Within r2SCAN+rVV10, CaPbSe<sub>2</sub> [P4/mmm, No. 123] is found to have an average electron effective mass of 0.16 m_0.
Within vdW-DF2, Ag<sub>3</sub>Pt [Pm-3m, No. 221] (+2% [001] uniaxial strain) is found to have a lowest zone-center optical phonon frequency (negative if imaginary) of 81.47 cm-1.
Ga<sub>2</sub>GeN<sub>2</sub>SiSr<sub>4</sub> [Pm, No. 6] was studied in DFT (r2SCAN), where its atomic volume equals 23.3 Å^3/atom.
C11H20Cl3NO3 [P21] was studied in r2SCAN+rVV10, where its electron effective mass for density of states calculations equals 17 m_0, its electron effective density of states (Nc) at 300 K equals 1.8e+21 cm^-3, its spacing of the two lowest CBs equals 0.00 eV, its effective mass of holes equals 7.9 m_0, its hole density-of-states effective mass equals 13 m_0 and its 300 K effective density of valence-band states N<sub>V</sub> equals 1.2e+21 cm^-3.
Within r2SCAN+rVV10 shifted to the HSE06 gap, ordered Cd<sub>0.5</sub>Zn<sub>0.5</sub>Te [Cm, No. 8] is found to have a calculated blueshift of the absorption onset from the bandgap of 0.08 eV, a threshold energy for direct absorption of 10 per micrometer of 3.00 eV, an optical absorption coefficient for vertical transitions at a wavelength of 589 nm of 2.9 per μm and an ideal solar cell efficiency for a 0.5 μm thick absorber with direct absorption only of 23.5 %.
Within hybrid DFT (HSE06), Ba<sub>5</sub>Bi<sub>2</sub>OTe [P4/mmm, No. 123] is found to have a calculated band gap of 0.96 eV.
Measurements on N2 (Pa-3) find an optical gap of 8.5 eV (film, 6 K, VUV absorption). N [P-1, No. 2] (-1.5% [010] uniaxial strain) was studied in r2SCANh, where its calculated E<sub>g</sub> (direct) equals 8.707 eV.
Within r2SCAN+rVV10, ML PbI<sub>2</sub> in contact with RuAl(110) (remark: the sheet didn't stay whole) is found to have an unrelaxed W<sub>sep</sub> of 1.07 J/m², an interface distance d of 2.63 Å, a contact work function of 4.82 eV and a ΔE<sub>vac</sub> on adding the sheet of -0.260 eV.
Au<sub>8</sub>GaMn<sub>2</sub> [C2/m, No. 12] was studied in DFT (r2SCAN), where its maximum local spin magnetic moment μ<sub>spin</sub> within a sphere equals 4.26 μ_B.
Within DFT (r2SCAN), Chevrel-phase Mo<sub>6</sub>S<sub>8</sub>Y is found to have a high-frequency edge of the phonon DOS of 436 cm-1, an average phonon frequency of 244 cm-1, a Debye temperature θ<sub>D</sub> from the average phonon frequency of 467 K, a widest phononic band gap of 51 cm-1, a zero-point energy correction of 45.3 meV atom⁻¹ and a c<sub>v</sub> at 298 K of 0.357 J/g·K.
Within DFT (r2SCAN), BaAuZn2P [I4mm] is found to have a ΔH<sub>f</sub> of -0.63 eV atom⁻¹.
double perovskite La<sub>2</sub>MgO<sub>6</sub>Sn was studied in DFT (r2SCAN), where its average on-site IFC (La) equals 185 N/m, its average on-site IFC (Mg) equals 167 N/m, its average on-site IFC (Sn) equals 456 N/m and its average on-site IFC (O) equals 168 N/m.
HoAu2Si2 (holmium gold silicide) [I4/mmm, tetragonal] was studied in DFT (r2SCAN), where its (ρλ)_max (worst transport axis) equals 18.3 ×10⁻¹⁶ Ω m².
Within DFT (r2SCAN), Al<sub>2</sub>Ba<sub>3</sub>In<sub>4</sub> [C2/m, No. 12] is found to have a Fermi-level DOS projected onto Ba 5d orbitals (per eV per Ba atom) of 0.55, a Fermi-level DOS projected onto In 5s orbitals (per eV per In atom) of 0.007, a Fermi-level DOS projected onto In 5p orbitals (per eV per In atom) of 0.58 and a Fermi-level DOS projected onto Al 3p orbitals (per eV per Al atom) of 0.38.
NdSb<sub>3</sub>Te<sub>6</sub> [R-3m, No. 166] was studied in r2SCAN with independent particles and HSE06's gap, where its polarization-dependent absorption edge shift equals 0.02 eV, its high-frequency dielectric constant ε<sub>∞</sub> in the independent-particle approximation equals 24.86, its maximum theoretical power conversion efficiency (PCE) of a solar absorber layer 500 nm thick equals 21.7 % and its α(589 nm) equals 90.11 per μm.
AlAs<sub>2</sub>B<sub>4</sub>Sb<sub>3</sub> [Imm2, No. 44] (+0.75% [001] uniaxial strain) was studied in PET-MAD-S 1.6 (machine-learned potential) (remark: without LO-TO splitting), where its highest optical phonon frequency at Γ equals 631 cm-1.
Within r2SCAN with HSE06 band edges, Zr incorporated on the Dy sublattice (Zr<sub>Dy</sub>) in ClDyMoO<sub>4</sub> [C2/m, No. 12] (remark: further charges may be stable) is found to have a 0–0 transition energy for hole capture starting from charge state 0 of 2.38 eV, a reorganisation energy λ for hole capture by a centre of charge 0 of 1.22 eV, a mean phonon energy of the q → q + 1 hole-capture transition with q = 0 of 66 meV, a lower bound on the HR factor for hole capture at charge 0 of 18.5, a ΔE<sub>b</sub> (classical, nonradiative hole capture, q = 0) of 0.28 eV and a free-to-bound emission peak (radiative hole capture, initial q = 0) of 1.16 eV.
Within DFT (r2SCAN), Pd [R-3m] is found to have an average atomic basin volume of palladium from Bader analysis of 15.0 Å³.
Within r2SCAN+rVV10, the (010) facet of Bi<sub>5</sub>Te<sub>7</sub>Y<sub>6</sub> [C222, No. 21] is found to have a surface formation energy of 0.63 J/m².
Within DFT (r2SCAN), Nb3Au on amorphous HfO2 (remark: a learned potential made the glass; this method failed a lab check: effective work function on HfO₂) is found to have an effective work function of 3.85 eV.
Experimentally, MnO4W (P2/c) has an ordered moment of 4.42 μB (for Mn). Within HSEsol, huebnerite MnO<sub>4</sub>W is found to have a spin magnetic moment of Mn of 4.15 μ_B.
A neutral O interstitial in Hf2Se3Te [Pm] (24-atom cell, from the pure elements) was studied in N12 (remark: doubtful: it includes the strain energy of another functional's geometry), where its energy of formation equals -2.16 eV.
Experiment gives ZnSb (Pbca) a density of 6.383 g/cm³ and a formation enthalpy of -3.6 kcal/mol (298 K). orthorhombic ZnSb [Pbca] was studied in r2SCAN+rVV10, where its formation energy relative to the convex hull equals 0.0 meV atom⁻¹, its cohesive energy per atom equals 2.29 eV atom⁻¹, its ρ equals 6.17 g cm⁻³ and its spin-orbit-corrected formation energy per atom equals -0.050 eV atom⁻¹.
AlGa<sub>4</sub>IrSc [P4/mmm, No. 123] was studied in DFT (r2SCAN), where its plasma energy ħω_p equals 5.09 eV, its Fermi-surface rms average of v<sub>F</sub> equals 7.53 ×10⁵ m/s, its ρ·λ equals 15.1 ×10⁻¹⁶ Ω m², its ħω_p,min equals 4.28 eV, its max. plasma freq. equals 5.44 eV and its product of resistivity and electron mean free path along the most favourable axis equals 13.4 ×10⁻¹⁶ Ω m².
Cd<sub>3</sub>MgSe<sub>6</sub>Zn<sub>2</sub> [P3m1, No. 156] was studied in PET-MAD-S 1.6 (machine-learned potential), where its bulk modulus K equals 51 GPa.
Within DFT (r2SCAN), Lu8AsP3Sb4 [I4/mmm] (on the lattice of Sc8AsP3Sb4) is found to have a DOS near E<sub>F</sub> (about ±0.4 eV) of 0.109 states/eV per atom.
Within DFT (r2SCAN), the (10-1) facet of Bi<sub>6</sub>O<sub>27</sub>Ru<sub>8</sub>Zn<sub>2</sub> [C2, No. 5] is found to have a surface formation energy of 1.03 J/m².
Within hybrid DFT (HSE06), LiYSiO4 [Pnma] is found to have a calculated band gap of 6.64 eV.
Within DFT (r2SCAN), B<sub>2</sub>BaO<sub>6</sub>Ru [R-3c, No. 167] is found to have a formation energy relative to the convex hull of 69 meV atom⁻¹, a cohesive energy per atom of 6.10 eV atom⁻¹ and a ρ of 4.78 g cm⁻³.
Within DFT (r2SCAN), Pd<sub>2</sub>RhSr<sub>6</sub> [P2<sub>1</sub>/c, No. 14] is found to have a Fermi-level DOS projected onto Sr 4d orbitals (per eV per Sr atom) of 0.55, a Fermi-level DOS projected onto Rh 4d orbitals (per eV per Rh atom) of 0.14 and a Fermi-level DOS projected onto Pd 4d orbitals (per eV per Pd atom) of 0.083.
In the lab, unstrained NbCo2Al (Fm-3m) shows a saturation moment per atom of 0.3375 μB. Within DFT (PBEsol), Heusler NbCo2Al [Fm-3m] (-1.5% uniaxial strain along [001]) is found to have a net spin moment of 0.50 Bohr magnetons per atom.
A neutral missing Al atom (v<sub>Al</sub>) in AlCuPt [P-3m1, No. 164] (periodic cell with 36 atoms) was studied in DFT (r2SCAN), where its DOS near E<sub>F</sub> (about ±0.4 eV) equals 0.330 states/eV per atom.